Compound; Space group; lab value; Functional; Result
baddeleyite (ZrO₂); -; shear modulus = 96.3 GPa (monoclinic, polycrystal, 298 K), Young's modulus = 250 GPa (monoclinic), Poisson's ratio = 0.3 (monoclinic, ceramic); r2SCAN+D3; "isotropic shear modulus 93.0 GPa; isotropic Young's modulus 237 GPa; isotropic Poisson's ratio 0.274; elastic constant C11 309 GPa; elastic constant C12 174 GPa; elastic constant C13 75.7 GPa"
spinel Ge₃N₄; -; shear modulus = 188 GPa (laser ultrasonics); OFR2; "isotropic shear modulus 168 GPa; isotropic Young's modulus 407 GPa; isotropic Poisson's ratio 0.210; elastic constant C11 380 GPa; elastic constant C12 161 GPa; elastic constant C13 161 GPa"
C49 ZrSi₂; -; Young's modulus = 262.82 GPa (293 K), Poisson's ratio = 0.22; vdW-DF2; "isotropic shear modulus 75.8 GPa; isotropic Young's modulus 182 GPa; isotropic Poisson's ratio 0.202; elastic constant C11 193 GPa; elastic constant C12 58.3 GPa; elastic constant C13 59.7 GPa"
TlCl; Pm3̄m; shear modulus = 9.2 GPa, Young's modulus = 24 GPa, Poisson's ratio = 0.33, C11 = 40.1 GPa (single crystal), C12 = 15.5 GPa (cubic, single crystal, 298 K); LAK; "isotropic shear modulus 10.2 GPa; isotropic Young's modulus 27.4 GPa; isotropic Poisson's ratio 0.340; elastic constant C11 47.5 GPa; elastic constant C12 19.0 GPa; elastic constant C13 19.0 GPa"
LiGdF4; I41/a; -; PBE+D3; "isotropic shear modulus 30.6 GPa; isotropic Young's modulus 81.4 GPa; isotropic Poisson's ratio 0.330; elastic constant C11 113 GPa; elastic constant C12 53.7 GPa; elastic constant C13 60.4 GPa"
zircon-type YCrO₄; -; -; r2SCAN+U; "isotropic shear modulus 50.0 GPa; isotropic Young's modulus 134 GPa; isotropic Poisson's ratio 0.338; elastic constant C11 229 GPa; elastic constant C12 63.1 GPa; elastic constant C13 90.3 GPa"
spinel Co₃O₄; -; shear modulus = 83.7 GPa (polycrystal, 295 K, resonant ultrasound spectroscopy), Young's modulus = 219 GPa (polycrystal, 295 K, resonant ultrasound spectroscopy), Poisson's ratio = 0.308 (polycrystal, 295 K, resonant ultrasound spectroscopy); PBE0; "isotropic shear modulus 97.8 GPa; isotropic Young's modulus 258 GPa; isotropic Poisson's ratio 0.317; elastic constant C11 328 GPa; elastic constant C12 188 GPa; elastic constant C13 188 GPa"
inverse spinel NiFe₂O₄; Imma; "NiFe2O4 (Fd-3m): Young's modulus = 180 GPa, Poisson's ratio = 0.327 (polycrystal, 298 K); NiFe2O4 (trevorite, Fd-3m): shear modulus = 71.3 GPa (ultrasonic)"; r2SCAN+rVV10; "isotropic shear modulus 72.1 GPa; isotropic Young's modulus 194 GPa; isotropic Poisson's ratio 0.341"